First-principles data

r2SCAN meta-GGA predicts that AgCu6 (R-3) has an average volume per atom of 12.3 A^3/atom. r2SCAN+rVV10 predicts that 4Hc-TaSe2 has an average volume per atom of 22.3 A^3/atom. Experiment gives it a volume of 21.75 Å³/atom (diffraction). DFT (PBEsol) gives ScZr2Si (#119) an average volume per atom of 19.3 A^3/atom. SG4 gives PbSn5Te6 (#12) an average volume per atom of 31.0 A^3/atom.